First-principles data

NbRu2Al in P4/mmm; SevenNet-0 (machine-learned potential); bulk modulus: 231 GPa
Be2AlSbO6 in C2; DFT (r2SCAN); bulk modulus: 183 GPa
cubic Laves phase LaAl2; DFT-PBEsol; bulk modulus: 72 GPa; vs observed: bulk modulus 69 GPa
rock-salt KCl in Fm-3m; DFT-PBEsol; bulk modulus: 19 GPa; vs observed: bulk modulus 17 GPa (300 K, isothermal)
Be in P63/mmc; PET-OMAD-S (machine-learned potential); bulk modulus: 120 GPa; vs observed: bulk modulus 115 GPa (polycrystal, grade I-701-H)
TiPt in Cmcm, NSP calculation; DFT (r2SCAN); bulk modulus: 189 GPa
CaPb3 in Pm-3m; DFT-PBEsol; bulk modulus: 44 GPa
Sc2RuB6 in Pmma; DFT-PBE; bulk modulus: 220 GPa
LiNiH2 in P4/mmm; DFT-PBEsol; bulk modulus: 120 GPa
α-MoB2 in P6/mmm, keeping the NbB2 lattice; DFT (r2SCAN); bulk modulus: 248 GPa; vs observed: MoB2 (P6/mmm): bulk modulus 317 GPa (powder, synchrotron XRD in a diamond anvil cell to 32.1 GPa)
MoCo2Al in P4/mmm; SevenNet-0 (machine-learned potential); bulk modulus: 139 GPa
zinc-blende ZnS in F-43m, biaxially strained by -2% in the (001) plane; DFT-PBEsol; bulk modulus: 86 GPa; vs observed: unstrained ZnS (zincblende, F-43m): bulk modulus 77 GPa
Ti3ZnGa4Al2 in Cmmm; DFT (r2SCAN); bulk modulus: 117 GPa
BPS4 in I-4; PET-OMAD-S (machine-learned potential); bulk modulus: 43 GPa
MoSiC2 in P-4m2; DFT-PBEsol; bulk modulus: 216 GPa
Pd4Sn7Bi in C2/c; DFT (r2SCAN); bulk modulus: 89 GPa